Calculated properties

TbZrSb (I4/mmm) | DFT-r2SCAN | volume 25.4 Å³/atom
TaSCl2 (C2/m) | rev-vdW-DF2 | calculated band gap 0.00 eV
CaPb2O3 (I4/mmm) | DFT-HSE06 | calculated band gap 2.09 eV
NaCl-type cesium fluoride | DFT-PBEsol | volume 26.4 Å³/atom; vs lab value: volume 27.11 Å³/atom (diffraction)
Ni2Al2O5 (Pmma) | r2SCAN+U | net magnetic moment 0.00 μB/atom
Co2HfGe (Fm-3m) | DFT-r2SCAN | density 11.36 g/cm³ | cohesive energy 5.36 eV/atom | states at Fermi level 0.17 per eV per atom
KLi2BO3 (Amm2) | r2SCAN, on the structure from PBEsol, of the electrons alone, at long wavelengths | refractive index in r2SCAN 1.469 | birefringence in r2SCAN 0.023
ZrMoC2 (P-6m2) | PET-OMat-S (machine-learned potential) | volume 11.4 Å³/atom
Th2PON (I-4m2) | DFT-HSE06 | formation energy -2.38 eV/atom
MgAlCrO4 (P-4m2) | r2SCANh | net magnetic moment 0.00 μB/atom
tetragonal NiZn | DFT-r2SCAN | volume 11.6 Å³/atom; vs lab value: volume 12.19 Å³/atom (diffraction)
CaTe, (110) film, about 9 Å thick | vdW-DF-cx | electron affinity 2.38 eV
TiWB2O8 (I-4m2) | DFT-HSE06 | calculated band gap 3.74 eV
SnI2·2H2O (Fmm2) | rev-vdW-DF2 | calculated band gap 2.40 eV
MgAgAs-type ErPtSb | r2SCAN+rVV10 (remark: 4f moments left out) | net magnetic moment 0.00 μB/atom
Li2CuAl3 (P6_3/mmc) | DFT-PBE | calculated band gap 0.00 eV
CsCl-type ScCu | DFT-PBE (remark: doubtful) | mean Fermi velocity 4.993 10⁵ m/s
Na7Pd2As (C2/m) | r2SCAN, for the best-conducting or the mean polarisation | energy of the lowest plasmon for the best-conducting or the mean polarisation 8.04 eV
lonsdaleite silicon | modified Tersoff (force field) | volume 20.0 Å³/atom; vs lab value: Si (Fd-3m): volume 20.02 Å³/atom (300 K, diffraction)
YGaC3 (P6/mmm) | DFT-r2SCAN | formation energy -0.31 eV/atom
K2S (potassium sulfide) (Fm-3m) | GW (G0W0 from PBE) | calculated smallest direct gap 4.158 eV
Na2ZnSe2 (Ibam) | r2SCAN+rVV10, with polar phonons by Feynman's polaron | mass of the electrons' large polaron 0.261 mₑ
Zr5MnAl3 (P6_3/mcm) | DFT-r2SCAN | density 5.48 g/cm³ | cohesive energy 5.07 eV/atom | states at Fermi level 0.764 per eV per atom
AlB2P3 (I-4m2) | DFT-PBEsol | shear modulus (Hill average) 92.25 GPa | Young's modulus (Hill average) 224.3 GPa | elastic constant C11 271.2 GPa | elastic constant C12 34.05 GPa | elastic constant C13 77.11 GPa
Li4AuCl5 (P-31m) | r2SCANh | calculated band gap 3.60 eV
CaPrGa2 (Amm2) | DFT-r2SCAN | density of Pr d states at the Fermi level 0.84 per eV per Pr atom
MgHfN2 (R-3m) | DFT-HSE06 | calculated band gap 2.20 eV
HfZrO2S2 (P21) | DFT-HSE06 | calculated band gap 3.62 eV
RbKI2Br4 (P-1) | r2SCAN+rVV10 | volume 37.2 Å³/atom
BaPdSb (P2_13) | DFT-r2SCAN | formation energy -0.99 eV/atom
CsTaS3 (P63mc) | DFT-PBEsol (remark: doubtful: the gap is so narrow that the bands may be inverted) | hole mass (harmonic mean over directions) 1.117 m_e
AlVO4 (F-43m) | PBE0 | volume 20.7 Å³/atom